Simulation summary

formula; symmetry; case; method; computed band gap Eg [eV]; experiment
tetragonal TlCsPo2; No. 140; -; HSE; 0.50; -
antifluorite Na2Se; Fm-3m; -; GGA-PBE; 2.00; -
beta-SrCN2; -; -1.6% (0001) biaxial strain; DFT-LDA; 3.24; -
cubic TcSi2; No. 225; -; r²SCAN; 0.00; -
anatase-type SnO2; No. 141; +1.2% (001) biaxial strain; GW (G₀W₀@PBE); 3.01; unstrained SnO2 (P42/mnm): band gap = 3.6 eV (300 K, optical)
monoclinic KTcO5P; No. 15; -; HSE; 2.42; -
rhombohedral ordered In0.5Al0.5BO3; No. 148; -; HSE; 6.04; -
rhombohedral ordered In0.5Ga0.5N; No. 166; -; PBE+D3(BJ); 0.52; In0.5Ga0.5N (alloy, wurtzite, P63mc): band gap = 1.75 eV (film, 295 K, optical absorption)
BN; F-43m; -; DFT-LDA; 4.35; band gap = 6.0 eV (cubic)
monoclinic TiSe3; No. 11; -; r2SCAN+D4; 0.20; -
YB6; Pm-3m; at 5 GPa; r²SCAN; 0.00; -
orthorhombic NbZrHfN3; No. 44; +1.6% (001) biaxial strain; r²SCAN; 0.00; -
orthorhombic ZrPO3N; No. 46; -; HSE; 4.93; -
hexagonal RuScSi; No. 189; -; GGA-PBEsol; 0.00; RuScSi (Pnma): band gap = 0 eV (a metal, no gap)
monoclinic BeKB3N4; No. 5; -; r²SCAN; 2.73; -
monoclinic CoScB2O6; No. 14; -; r2SCAN+rVV10; 1.28; -
tetragonal BiTl4O2F3; No. 129; -; DFT-LDA; 0.74; -
rhombohedral AgLi4I5; No. 160; -; r2SCAN+rVV10; 2.99; -
orthorhombic RbH2I2Br; No. 44; -; HSE; 5.51; -
CaAlSiH; P3m1; -1% biaxial strain in the (0001) plane; revPBE+D3(BJ); 0.33; -
zinc-blende Sn0.5Ge0.5; -; +1.6% (001) biaxial strain; GGA-PBE; 0.00; -
BeGeN2; Pna21; -; HSE; 5.03; BeGeN2 (Pmc21): band gap = 4.9 eV (powder, diffuse reflectance)
rhombohedral InBPSb; No. 160; -; HSE06@PBE; 1.01; -
KSc2InSe4; P2/m; -; DD-r2SCANH with spin-orbit coupling; 1.18; -
antifluorite Li2Se; -; under uniaxial strain of +1.6% in the [001] direction; GW (G₀W₀@PBE); 4.36; -
Ta9P; P4/nmm; -; r2SCAN+rVV10; 0.00; -
orthorhombic KBr3; No. 58; -; DD-r2SCANH with spin-orbit coupling; 4.28; -
monoclinic IrPt2Si; No. 12; treated as non-magnetic; r²SCAN; 0.00; -
tetragonal PbNa2I4; No. 139; -; r²SCAN; 2.25; -
rhombohedral Sn2MgSrO6; No. 146; -; HSE; 4.16; -
rhombohedral PbMg5Li3Sb3; No. 160; -; HSE; 0.69; -
LuBiO3; Pnma; -; HSE; 2.53; -